First-principles data

[r2SCAN] V6IrSi (P-4m2), (101) surface: surface energy = 2.87 J/m²
[r2SCAN] MgHf3Ru4 (P4/mmm): states at Fermi level with spin-orbit coupling = 0.41 per eV per atom, cohesive energy with spin-orbit coupling = 6.18 eV/atom
[r2SCAN] InAl₂P₃ (I4̄m2, No. 119), under biaxial strain of +2% in the (001) plane: lattice constant a = 4.044 Å, lattice constant c = 16.50 Å, density = 3.220 g/cm³, mean distance to the nearest neighbour = 2.421 Å, shortest distance from Al to its first shell of neighbours = 2.394 Å, longest distance from Al to its first shell of neighbours = 2.406 Å
[PBEsol] NaS (C2/m, No. 12): volume = 20.9 Å³ per atom [measured: NaS (R-3m): volume 26.23 Å³/atom (diffraction)]
[r2SCAN] MgZn₂TeO₆ (C2/c, No. 15), at T = 600 K: lattice thermal conductivity (a) = 4.5 W/(m K), lattice thermal conductivity (b) = 5.6 W/(m K), lattice thermal conductivity (c) = 6.4 W/(m K)
[r2SCAN] UAu₄Ge₂ (Cmmm, No. 65) (remark: the magnetic order is undecided): largest atomic moment = 2.73 μB, magnetisation = 0.00 T, size of the spin polarisation at Fermi level = 0.00 %, lead of parallel spins over the best other order = -1 meV per magnetic atom
[vdW-DF3-opt2] Eu₃S₄ (I4̄3d, No. 220): net moment = 2.71 μB per atom
[HSE06 + spin-orbit coupling] InAs/InAs₁₋ₓPₓ (x = 0.875) heterostructure, strained to InAs (001): electron barrier from the first layer into the second = 0.403 eV, hole barrier from the first layer into the second = 0.199 eV, theoretical first layer's gap = 0.300 eV, theoretical second layer's gap = 0.902 eV
[r2SCAN+U shifted to the HSE06 gap] AuCrO₂ (R3̄m, No. 166): refractive index at 589 nm (across c) = 3.35, refractive index at 589 nm (along c) = 2.73
[vdW-DF-cx] Cr₂N (P3̄1m, No. 162): energy of formation = -0.53 eV per atom [measured: formation enthalpy -30.5 kcal/mol (298 K)]
[r2SCAN+U] Ni1.5Zn0.5P2O7 (C2/m), random alloy: volume = 10.8 Å³ per atom
[r2SCAN] BaNi2Si (Pmmn), dilute As solute (remark: it replaces Si): heat of solution at saturation = 1.28 eV, change of volume = 1.8 Å³ per solute atom
[r2SCAN+rVV10] Li₂Ba₇Cd₂P₁₂O₄₀ (P1̄, No. 2): energy of formation = -2.77 eV per atom
[r2SCAN with HSE06 band edges] YZn3N3 (P63/mmc), O on N's site, site 4f at 1/3 2/3 0.08, in equilibrium with the phases into which the crystal would decompose: formation energy with Fermi level at valence band top (charge 0) = 1.53 eV
[r2SCAN] CoUS₃ (Pnma, No. 62): plasma frequency = 0.77 eV, rms Fermi velocity = 1.21 ×10⁵ m/s, resistivity times mean free path = 110 ×10⁻¹⁶ Ω m², lowest plasma frequency = 0.65 eV, highest plasma frequency = 0.85 eV, resistivity times mean free path along best axis = 92.5 ×10⁻¹⁶ Ω m²
[r2SCAN+rVV10] NaYTeS (R3m): band centre from the valence band top (filled shells, S 3p) = -2.92 eV
[r2SCAN] ScZr₂Fe₉ (R3̄m, No. 166): shear modulus = 77.2 GPa, Young's modulus = 196 GPa, Poisson ratio = 0.27, density = 7.06 g/cm³, hydrostatic bulk modulus = 143 GPa, universal anisotropy index = 0.08
[r2SCAN+rVV10 shifted to the HSE06 gap] NiGa₂Se₄ (P3̄m1, No. 164): theoretical onset above band gap = 0.40 eV, onset of direct absorption at 10 per μm = 2.12 eV, direct absorption at 589 nm = 9.4 per μm, efficiency of an ideal solar cell 0.5 μm thick by direct absorption = 18.9 %
[r2SCAN] Sr6CdZr(BO3)6 (R-3): energy above hull = 0.0 meV/atom, cohesive energy = 6.30 eV/atom, density = 4.45 g/cm³
[PBEsol] PdSO₄ (C2/c, No. 15) (remark: without LO-TO splitting): top optical phonon = 1108 cm⁻¹
[r2SCAN+rVV10] Fe₃Al₂Si₄ (010) [Cmcm]/BaTiO₃ (110) [P4mm] (remark: this method failed a lab check: work of separation): work of separation = 2.10 J/m²
[MS-PBEl] GdTl₉Te₆ (I4/m, No. 87), Hg(Tl) (9-fold site), 1-in-18 replacement: theoretical gap between filled and empty levels = 0.000 eV
[r2SCAN] rock-salt KCl (Fm-3m), (110) surface: surface energy = 0.24 J/m² [measured: KCl (Fm-3m): surface energy 0.11 J/m² (298 K)]
[HSE06] Ag₃Mo₃O₉(AsO₄) (R3̄m, No. 166): energy of formation = -1.38 eV per atom